Computed values

Compound  Space group  Case  Functional  Remark  Computed electronic band gap [eV]  experiment
pyrite-type OsS2  Pa-3  on the r2SCAN structure  DD-RSH-CAM  without spin–orbit coupling, which may invert its bands  0.72  optical gap = 2.0 eV (300 K, direct)
C1 Ca1 Cs1 F1 O3  P-6m2  -  GW (G0W0 from r2SCAN)  -  6.96  -
Li1 Nb1 Rb2 S4  Fddd  -  r2SCAN+rVV10  -  2.63  -
Ca3CdO4  Pmmm  -1.5% biaxial strain in the (001) plane  HSE  -  3.74  -
T′-praseodymium cuprate  I4/mmm  -  r2SCAN+U  4f levels left out  0.76  -
Ga1 Ni1 Pd1 Si1 Sr1  Pma2  2 + 2 superlattice  HSE  -  0.00  -
Pa2 Pu1 S6  C2/m  -  r2SCAN+rVV10  -  0.00  -
ordered GaP0.75Sb0.25  I-42m  -  HISS  -  1.92  -
Hf2 Mg1 Na2 S6  C2/m  -  r²SCAN  -  2.12  -
Ga2 S1 Te2  Cc  -  HSE  -  2.36  -
TiPt6Pd  P4/mmm  +2% biaxial strain in the (001) plane, other dimensions held  mTASK  -  0.00  -
In1 Ru1 Sc2  P4/mmm  at 1.5 GPa  HSE  -  0.00  -
triuranium octoxide  P-62m  -  HSE  doubtful  0.00  U3O8 (Amm2): band gap = 1.89 eV (film, UV-vis spectroscopy)
Ce1 Cl7 Na3  Cm  -  HSE  -  2.19  -
S3 Se2 Sn1 Te1 Zn5  Cm  -  HSE  -  1.80  -
zinc-blende aluminum arsenide  F-43m  on the r2SCAN structure  r2SCANh  -  2.26  band gap = 2.16 eV (cubic, indirect)
Au1 Sr4 Zn1  P4/mmm  -  WC  -  0.00  -
Cd1 Mg1 Se1 Te1  Cm  4 + 4 superlattice  HSE  -  0.00  -
Hf2 Se4 Te2 Ti1  P3m1  -  HSE06+D3(BJ)  -  0.00  -
zircon-type lutetium phosphate  I41/amd  -  HSE  -  8.01  band gap = 8.27 eV (approximate)
Ga2AsP  P-4m2  3 + 3 superlattice  MN12-SX  -  1.85  Ga2AsP (alloy, F-43m): band gap = 2.0 eV (300 K)
GaO  Pnnm  -  DD-r2SCANH with spin-orbit coupling  -  3.69  -
Ga1 I4 Y1  C2/m  -  vdW-DF3-opt1  -  1.02  -
Ba1 In2 P2  P63/mmc  -  HSE  -  0.79  -